DFT results

ZnCo3Fe8O16 [Cm, No. 8], neutral O monovacancy (V_O), O-rich / r²SCAN+U / formation energy 3.94 eV
Ca3Te2S [P-3m1, No. 164] / r²SCAN with spin–orbit coupling / undoped conductivity σ divided by scattering time τ at 900 K 0.00061 ×10¹⁸ per Ω m s
SrEuIr4Ge4 [Cmmm, No. 65] / DFT-PBEsol / volume 18.2 A^3/atom
W2SeS3(0001) [P3m1, No. 156] / r²SCAN+rVV10 / surface energy γ 0.20 J m-2
Bi5Nb2O12 [C2/m, No. 12] / DFT-r2SCAN / heat of formation -1.80 eV per atom
Y3PS2 [P-3m1] / DFT-PBEsol / volume 20.9 A^3/atom
HgCd2SeS2 [Cmc2_1, No. 36], Se monovacancy (V_Se) / DFT-HSE06 (remark: further charges may be stable) / (+2/0) transition level above the valence band 1.01 eV / (+2/0) transition level below the conduction band 0.38 eV
Ba2GaSnAs [P2_1/m, No. 11] / r²SCAN with spin–orbit coupling (remark: The undoped crystal's own electrons and holes change the coefficient by 10 μV/K or more up to 10¹⁹ per cm³ at 300 K, up to 10²⁰ at 600 K and up to 10²⁰ at 900 K, and the second set's often at heavier doping and lower temperature too. Those values hang on the gap, and on giving electrons and holes the same relaxation time. r2SCAN usually makes a gap too narrow. HSE06 gives these bands a gap of 0.22 eV) / Seebeck coefficient α without doping (third most conductive axis, T = 300 K) -61 μV/K / Seebeck coefficient α without doping (third most conductive axis, T = 600 K) -88 μV/K / Seebeck coefficient α without doping (third most conductive axis, T = 900 K) -102 μV/K
Al4SiO7 [Pmn21] / DFT-r2SCAN / rigidity modulus 30 GPa / Young's modulus 78 GPa
Ca2YPt2 [P4/mbm] / DFT-r2SCAN / V_zz at the Ca nucleus 2.18 ×10²¹ V/m² / Ca quadrupolar asymmetry parameter η_Q 0.89 / magnitude of the Ca quadrupole coupling constant 2.15 MHz / frequency of the uppermost Ca NQR line 0.421 MHz / V_zz at the Y nucleus 8.19 ×10²¹ V/m² / Y quadrupolar asymmetry parameter η_Q 0.00
Mg3NiSb [Pnma, No. 62] / r²SCAN+rVV10 / total magnetic moment per atom 0.00 μ_B/atom
BC8 elemental silicon, under uniaxial strain of -1.2% in the [111] direction / DFT-PBEsol / calculated VBM–CBM gap 0.00 eV; vs experimental value: unstrained Si (Ia-3): band gap 0.03 eV (far-infrared transmission)
C8H6O3W [P2_1/c, No. 14] / r²SCAN+rVV10 / ΔE_hull 374 meV/atom / E_coh 5.40 eV per atom / density 2.75 g/cm^3 / formation energy per atom including spin-orbit coupling -0.248 eV per atom
ScNb2C3 [P-3m1, No. 164] / DFT-r2SCAN / density 6.37 g/cm^3 / signed distance to the hull of all other phases (positive above) 7 meV/atom / E_coh 7.35 eV per atom / DOS(E_F) 0.27 per eV per atom
Rb6CdF8 [Fm-3m] / DFT-r2SCAN / ΔE_hull 14 meV/atom / E_coh 3.65 eV per atom / density 3.78 g/cm^3
VOI [Pmmn] / DFT-HSE06 / calculated direct band gap 1.86 eV / calculated E_g^SOC 1.69 eV
ThB12H12 [Cc] / DFT-r2SCAN / mean Bader basin volume V_Bader of Th 26.7 Å^3 / mean Bader basin volume V_Bader of B 6.6 Å^3 / mean Bader basin volume V_Bader of H 10.3 Å^3
TlIn3S5(001) [C2/m, No. 12], terminated by half a plane of In, with S beneath, from the bulk band edges / DFT-HSE06 / CBM depth below vacuum 3.62 eV
MgAl2Se3S [Cm, No. 8] / DFT-PBEsol (remark: doubtful) / orientationally averaged effective hole mass (harmonic average) 0.797 mₑ
PtAu2In2Bi2 [C2/m, No. 12] / r²SCAN+rVV10 / magnitude of the Bi quadrupole coupling constant 217 MHz / frequency of the uppermost Bi NQR line 36.2 MHz
dolomite calcium magnesium dicarbonate / DFT-PBE / heat of formation -2.16 eV per atom; vs experimental value: formation enthalpy -2326.3 kJ/mol (dolomite, 298 K)
CsPu(AsO4)2 [P-3] / DFT-r2SCAN / volume 18.8 A^3/atom
HfV2N [P4/nmm, No. 129] / DFT-r2SCAN / volume 12.7 A^3/atom
Sc4Pt2Ag3 [P-3m1] / DFT-r2SCAN / spectral extent of optical hyperbolicity 0.00 eV / mean interband ε″ (800–2500 nm) 45
Sr2In3Al [Cm, No. 8] / DFT-r2SCAN / rigidity modulus 26.9 GPa / Young's modulus 66.3 GPa / transverse contraction ratio 0.23 / density 5.29 g/cm^3 / bulk modulus 41.5 GPa / elastic anisotropy index Aᵁ 0.23
Cmcm MgTi2O5(001) on I4/m Ga2Te5(100) / r²SCAN+rVV10 with HSE06 band edges / valence band lineup (MgTi2O5 measured from Ga2Te5) -0.57 eV / conduction band lineup (MgTi2O5 measured from Ga2Te5) 2.39 eV
Ni2Cu8Au [C2/m, No. 12], Cu–Ni antisite pair, charge: 0 / DFT-r2SCAN / close anti-site pair energy -0.03 eV
TaNO [I41md], -1.5% biaxial strain in the (001) plane / B3LYP / calculated smallest valence-to-conduction band gap at the same k-point 3.080 eV; vs experimental value: unstrained TaNO (C2/m): smallest direct gap 2.59 eV (powder, optical)
Sn2Si9C [P3m1], neutral Si interstitial, 36-atom cell / DFT-r2SCAN / maximum atomic displacement in the host lattice 1.495 angstrom
CsAcMnSe3 [Cmcm, No. 63] / r²SCAN+rVV10 / magnitude of the Mn quadrupole coupling constant 33.5 MHz / frequency of the uppermost Mn NQR line 9.90 MHz / V_zz at the Ac nucleus 17.9 ×10²¹ V/m² / Ac quadrupolar asymmetry parameter η_Q 0.03
CrUSe4 [P2/m] / r²SCAN+rVV10 / band center ε_4p − E_VBM of occupied Se states -2.09 eV
Mg2IrAg2 [I4/mmm] / DFT-r2SCAN / L* 85 / a* value 1 / CIELAB b* 12 / chroma C* 12